cubic zirconium(IV) nitride
functional: rev-vdW-DF2
volume: 11.0 Å³/atom
experiment: volume 10.94 Å³/atom (diffraction)

trigonal HfI3 (hafnium triiodide) (P-31m, trigonal), neutral point defect I_i, 24-atom simulation cell, I-rich chemical potentials
functional: r2SCAN+D3(BJ)
energy of formation: 0.69 eV

Ba2InSn7 (P-4m2)
functional: DFT (r2SCAN)
Vzz(Ba): -4.82 ×10²¹ V/m²
electric field gradient asymmetry η at the barium nucleus: 0.24
magnitude of e²qQ/h at the Ba site: 27.5 MHz
highest Ba NQR frequency: 13.9 MHz
Vzz(In): -5.25 ×10²¹ V/m²
electric field gradient asymmetry η at the indium nucleus: 0.00

W3MoSe4S4 (P-6m2), at 300 K
functional: r2SCAN+rVV10
upper cut-off frequency enclosing 50% of the integrated spectral thermal conductivity κ(ω) for 100 nm grains: 101 cm-1
upper cut-off frequency enclosing 90% of the integrated spectral thermal conductivity κ(ω) for 100 nm grains: 144 cm-1

cubic SnCo4U (F-43m, cubic)
functional: DFT (r2SCAN)
C_abs/V of a small sphere in water (400–700 nm): 10 μm²/μm³
C_abs/V of a small sphere in water (700–1350 nm): 2.8 μm²/μm³

tetragonal GaInMgTe4 (I-4, tetragonal), hole carriers
functional: r2SCAN+SOC
S at carrier concentration 1e+18 cm⁻³ and T = 600 K: 588 μV/K
S at carrier concentration 1e+19 cm⁻³ and T = 600 K: 391 μV/K
S at carrier concentration 1e+20 cm⁻³ and T = 600 K: 204 μV/K
S at carrier concentration 1e+21 cm⁻³ and T = 600 K: 75 μV/K

tetragonal NiTa4P(101) surface (P4/mcc, tetragonal), film thickness 3.8 Å
functional: HSEsol
remark: doubtful: it includes the strain energy of another functional's geometry
E_surf: 2.71 J/m2

CaFe2Cl8 (C2/c)
functional: r2SCAN+U+rVV10
electron density-of-states effective mass: 22 m0
conduction-band effective DOS at 300 K: 2.6e+21 cm⁻³
splitting between the lowest CB and the next like-spin CB: 0.00 eV
effective mass of holes: 8.3 m0
m*_DOS,h: 6.4 m0
valence band effective density of states Nv at 300 K: 4.1e+20 cm⁻³

hexagonal AlNiSc (P-62m, hexagonal)
functional: DFT (r2SCAN)
bulk modulus B: 117 GPa

TiPdGe (Pnma)
functional: DFT-PBEsol
Debye temperature (elastic): 412.4 K

CsAg (Pm-3m)
functional: DFT (r2SCAN)
E_f: 0.11 eV/atom

rhombohedral Al4CdP4Se (R3m, rhombohedral)
functional: DFT (r2SCAN)
electronic dielectric permittivity εel (r2SCAN meta-GGA): 7.21

orthorhombic SnAg2BaSe4 (I222, orthorhombic), point defect Al_Sn, under the most favorable growth conditions for the defect
functional: r2SCAN+rVV10 with HSE06 band edges
remark: Its formation energy is below zero at every Fermi level, so either the crystal takes up this defect in bulk, or a competing phase that would limit it isn't listed
formation energy at the VBM for charge state 0: -0.16 eV
formation energy at the VBM for charge state -1: -0.13 eV

tetragonal ZnIr5Mn2B2 (P4/mbm, tetragonal)
functional: DFT (r2SCAN)
E_f: -0.42 eV/atom

trigonal Zn10Cu6Ir (P-31m, trigonal)
functional: DFT (r2SCAN)
Im ε_inter at ħω = 0.5 eV: 138
Im ε_inter at ħω = 0.75 eV: 82
Im ε_inter at ħω = 1 eV: 43
Im ε_inter at ħω = 1.25 eV: 31
Im ε_inter at ħω = 1.5 eV: 25
Im ε_inter at ħω = 2 eV: 18

triclinic Ga4Ba3O9 (P-1, triclinic)
functional: DFT (r2SCAN)
E_f: -2.53 eV/atom

rhombohedral TiZrC2 (R-3m, rhombohedral)
functional: DFT (r2SCAN)
E_f: -0.93 eV/atom

PdPt3Sb2 (C2/m)
functional: DFT (r2SCAN)
hyperbolic bandwidth: 0.00 eV
mean imaginary dielectric constant ε₂ due to interband transitions at wavelengths of 800 to 2500 nm: 48

rhombohedral Ni2YGe (R-3m, rhombohedral)
functional: DFT (r2SCAN)
Vzz(Ge): 11.5 ×10²¹ V/m²
electric field gradient asymmetry η at the germanium nucleus: 0.00
magnitude of e²qQ/h at the Ge site: 54.5 MHz
highest Ge NQR frequency: 9.09 MHz

LaAgTeS (R-3m)
functional: r2SCAN+rVV10
remark: without LO-TO splitting
top zone-centre optical mode: 259 cm-1

tetragonal Ca2Sb (I4/mmm, tetragonal)
functional: r2SCAN+rVV10 shifted to the HSE06 gap
n⊥c (λ = 589 nm): 3.39
refractive index n in the crystallographic c direction at λ = 589 nm: 2.25

orthorhombic AlInSc2 (Pmmm, orthorhombic)
functional: DFT (r2SCAN)
magnitude of e²qQ/h at the In site: 233 MHz
highest In NQR frequency: 38.4 MHz
Vzz(Al): -2.62 ×10²¹ V/m²
electric field gradient asymmetry η at the aluminum nucleus: 0.28
magnitude of e²qQ/h at the Al site: 9.29 MHz
highest Al NQR frequency: 2.74 MHz

monoclinic Ru2Ac3O10 (C2/m, monoclinic)
functional: DFT (r2SCAN)
volume: 14.0 Å³/atom

orthorhombic GaHf3N (Cmcm, orthorhombic), spin-orbit: if heavy
functional: Ziman's formula (on r2SCAN's electron-phonon coupling, with PBEsol's spin-orbit correction)
phonon-limited TCR at 300 K (r2SCAN, including any SOC correction): 0.372 % per K

BaYSe2F (P4/mmm)
functional: DFT-PBEsol
lowest ω_opt(Γ) (< 0 if imaginary): 41.90 cm-1
direction-averaged optical dielectric constant: 5.856
mean long-wavelength refractive index: 2.420

YPt5 (P6/mmm)
functional: DFT (r2SCAN)
elastic stiffness constant C11: 309 GPa
elastic stiffness constant C12: 157 GPa
elastic stiffness constant C13: 137 GPa
elastic stiffness constant C33: 385 GPa
elastic stiffness constant C44: 72.2 GPa

Na2NpTiS4 (P2/m)
functional: DFT (r2SCAN)
barycentre of the filled part of the S 3p band referenced to the valence band edge Ev: -3.64 eV

orthorhombic CrAlSe3 (Pnma, orthorhombic)
functional: DFT (r2SCAN)
magnitude of e²qQ/h at the Cr site: 3.06 MHz
highest Cr NQR frequency: 1.65 MHz

orthorhombic NiV12Si3 (Pmmm, orthorhombic)
functional: DFT (r2SCAN)
volume: 12.7 Å³/atom

SnHg4S2Te3 (Cm)
functional: DFT (r2SCAN)
E_f: -0.14 eV/atom

GeRe2O6 (P-31m)
functional: r2SCAN, from the elastic constants
longitudinal sound velocity vl (polycrystalline average): 7.17 km/s
shear-wave speed in the polycrystal: 4.11 km/s
ΘD (elastic): 630 K

hexagonal AlGa6Ag2 (P-6m2, hexagonal)
functional: DFT (r2SCAN)
E_f: 0.11 eV/atom